According to LDA, trigonal Bi5SbS4Te5 (space group P3m1, trigonal) (remark: doubtful: the gap is so narrow that the bands may be crossed or inverted) has a calculated direct band gap of 0.178 eV.
According to HSE, AgZnGaS3 (space group I-42d) (carriers: holes) has a hole mass m_h along the lowest-mass direction with the HSE06 hybrid functional of 1.31 m0, a largest eigenvalue of the HSE06 hole effective mass tensor of 1.45 m0, an assured m*_DOS,h (HSE06) of 1.52 m0, a valence-band N_v*K* at the HSE06 level of 1.2, an assured hole Fermi surface complexity factor (HSE06) of 1.2 and a minimum same-k energy spacing between the topmost valence band and the next near the valence band maximum in HSE06 of 0.03 eV.
According to r2SCAN+rVV10, a neutral boron vacancy in pentahydroborite (CaB2O(OH)6·2H2O) (site 2i at 0.12 0.82 0.84, B-rich) has a defect formation energy without geometry optimisation of 12.31 eV and a change in net magnetic moment of 1 μB.
At the r2SCAN+rVV10 level, Ba6BiAs2Br3 (space group C2/m) shows a barium 5p occupation number per atom of 6.0, a centre of gravity of the occupied Ba 5p states with respect to the top of the valence band of -13.51 eV, a bismuth 6s occupation number per atom of 1.8, a centre of gravity of the occupied Bi 6s states with respect to the top of the valence band of -9.15 eV, a bismuth 6p occupation number per atom of 5.0 and a centre of gravity of the occupied Bi 6p states with respect to the top of the valence band of -0.65 eV.
At the r2SCAN shifted to the HSE06 gap level, Cs2Pt(CO3)2 (space group C2/m) shows a long-wavelength index of refraction of 1.70, an ε_∞ of 2.89, a refractive index at a wavelength of 589 nm of 1.72, a long-wavelength birefringence of 0.155, a refractive-index anisotropy at 589 nm of 0.169 and an Abbe number V_d of 42.
According to r²SCAN, monoclinic LaY2N3 (space group C2/m, monoclinic) has a C44 of 101 GPa, a C55 of 101 GPa, a C66 of 96.1 GPa, a C15 of 1.4 GPa, a C25 of -3.5 GPa and a C35 of -0.8 GPa.
At the r2SCAN+rVV10 level, bilayer Ta2Se (remark: this method failed a lab check: work of separation) shows a work of adhesion (W_ad) of 0.547 J/m^2.
At the r²SCAN level, Ca3Mg9Rh2 (space group Immm) shows a reflectivity at 450 nm of 64 %, a reflectivity at 550 nm of 65 %, a reflectivity at 633 nm of 71 % and a reflectivity at 650 nm of 72 %.
At the HSE level, the (11-20) facet of trigonal LaAu2ZnAl2 (space group P-3m1, trigonal) (6.6 Å film) shows an electronic DOS in a window of about ±0.2 eV centered on the Fermi energy of 0.496 states/eV per atom.
According to PET-OMat-S (machine-learned potential), monoclinic ordered In0.1Ga0.5Al0.4P0.6Sb0.4 (space group Cm, monoclinic) has a volume per atom of 24.9 Å³ per atom.
At the r2SCAN with HSE06 band edges level, interstitial Cu in Pb2ZrTiO6 (space group R3m) (remark: further charges may be stable) shows a number of unpaired electrons in the +3 charge state of 0.00, a number of unpaired electrons in the +2 charge state of 1, a number of unpaired electrons in the +1 charge state of 0.00 and a number of unpaired electrons in the -1 charge state of 0.00.
According to r²SCAN, hexagonal BaZnSi (space group P63/mmc, hexagonal) has an enthalpy of formation of -0.47 eV/atom.
At the r2SCAN+rVV10 level, bilayer Ta2PdS6 (remark: this method failed a lab check: work of separation) shows a work of adhesion (W_ad) of 0.339 J/m^2.
According to r²SCAN, tetragonal ordered Hf0.5Ti0.5Rh (space group P4/mmm, tetragonal) has an elastic shear modulus of 53.0 GPa, a Young's modulus of 146 GPa, a Poisson's ratio (μ) of 0.38, a crystal density of 11.3 g cm⁻³, a bulk modulus (K) of 198 GPa and an A^U of 0.50.
At the r2SCAN+rVV10 level, a Cu6Sn5(110)/YCu5(10-10) stack shows an ideal work of separation (W_sep) of 2.54 J/m^2, a shortest film–substrate distance of 2.34 Å and a contact potential of 0.07 eV.
According to r²SCAN, the Mössbauer hyperfine parameters of 193Ir in triclinic Y3Fe2Ir4 (space group P-1, triclinic) has a mean isomer shift δ with respect to metallic iridium of 1.17 mm/s.
According to PBEsol+SOC, tetragonal Nb5Fe (space group P4/mmm, tetragonal) (+0.8% biaxial strain in the (001) plane) has a magnetic moment of 0.09 μ_B/atom.
At the r²SCAN level, Lu5Si3 on Si(001), with segregated Ge shows an interface energy E_int of 0.85 J/m^2.
According to r²SCAN, monoclinic Sc2HfZr6 (space group C2/m, monoclinic) has a Drude plasma energy ħΩ_p of 2.88 eV, a root-mean-square Fermi velocity of 2.64 ×10⁵ m/s, a product of resistivity and mean free path of 17.7 ×10⁻¹⁶ Ω m², a minimum plasma frequency of 2.34 eV, a Drude plasma energy (maximum over directions) of 3.40 eV and a ρλ along the most favorable axis of 13.2 ×10⁻¹⁶ Ω m².
According to r2SCAN+rVV10, orthorhombic BaAl2Te4 (space group Cccm, orthorhombic) has an enthalpy of formation of -1.06 eV/atom.
At the HSE06 + SOC level, holes in GaAlN2 (space group I-42d) shows a thermoelectric power (TEP) at 900 K with doping of 1e+18 per cubic centimetre of 816 μV/K, a thermoelectric power (TEP) at 900 K with doping of 1e+19 per cubic centimetre of 618 μV/K, a thermoelectric power (TEP) at 900 K with doping of 1e+20 per cubic centimetre of 420 μV/K and a thermoelectric power (TEP) at 900 K with doping of 1e+21 per cubic centimetre of 228 μV/K.
At the r2SCAN + SOC level, TcBr3 (space group Pmmn) shows a MAE/V of 0.11 MJ/m³ and a magnetocrystalline energy of 0.077 meV per magnetic atom.
At the r2SCAN with HSE06 band edges level, a europium-for-calcium substitution in hexagonal CaZnOS (space group P63mc, hexagonal) shows an emission bandwidth at 300 K for electron capture by a center of charge +1 of 0.48 eV.
At the r²SCAN level, monoclinic WO3 (space group P21/c, monoclinic) (at 600 K) shows a median phonon MFP for thermal transport of 7.1 nm, a median v_g (heat carriers) of 2.8 km s⁻¹ and a median τ_ph (heat carriers) of 2.0 ps.
According to r2SCAN+rVV10, orthorhombic NaCdAs (space group Pnma, orthorhombic) has a crystal density of 5.25 g cm⁻³, a formation energy ΔE_cp relative to the most competing phases of -114 meV per atom and an E_coh of 2.34 eV/atom.
At the r²SCAN level, trigonal ordered Hf0.25Ti0.75As0.5P0.5 (space group P3m1, trigonal) shows an average QTAIM atomic volume of Hf of 13.3 Å^3, an average QTAIM atomic volume of Ti of 10.0 Å^3, an average QTAIM atomic volume of As of 24.1 Å^3 and an average QTAIM atomic volume of P of 21.7 Å^3.
According to r²SCAN, orthorhombic Ca2Zn2Si3 (space group Cmcm, orthorhombic) (remark: metallic, and in good metals electrons carry most of the heat) has an electronic thermal conductivity κ_e at 300 K estimated using the Wiedemann-Franz law of 8.4 W/(m K), a B/G ratio of 1.58, a longitudinal wave speed c_L of 5.93 km s⁻¹, a shear wave velocity of 3.48 km s⁻¹, a v_m of 3.85 km s⁻¹, a Debye characteristic temperature of 430 K and a minimum lattice thermal conductivity κ_min of 1.0 W/(m K).
At the r2SCAN with HSE06 band edges level, W on Ta's site in BiTa7O19 (space group P-6c2) (site 2c at 1/3 2/3 0) shows a number of unpaired electrons in the +1 charge state of 0.00, a number of unpaired electrons in the 0 charge state of 1, a number of unpaired electrons in the -1 charge state of 2 and a number of unpaired electrons in the -2 charge state of 3.
At the r2SCAN+rVV10 level, orthorhombic FrZnSbTe3 (space group Cmcm, orthorhombic) shows a solar-weighted absorptance of an optically thick sample of 60 %, a visible light transmittance of a 10 nm film of 35 %, a spectral width of the hyperbolic regime of 0.00 eV and an average interband contribution to Im(ε) in the 800–2500 nm range of 7.8.
At the r2SCAN with HSE06 band edges level, lanthanum on the platinum site in monoclinic La2MgPtO6 (space group P21/c, monoclinic) (in the growth that favours it most) (remark: further charges may be stable) shows a formation energy with the Fermi level at midgap of 2.28 eV.
According to r²SCAN, a calcium-for-gallium substitution in tetragonal Ga2S2Te (space group I41md, tetragonal) (25% Ca) has a net spin magnetic moment per cell of 1 μB and a highest spin moment of any atom of 0.305 μB.
At the r2SCAN+rVV10 level, tetragonal P4O6 (space group I-4, tetragonal) shows a volume per atom of 16.5 Å³ per atom. Experimentally, P4O6 (P21/m) has a volume of 16.60 Å³/atom (diffraction).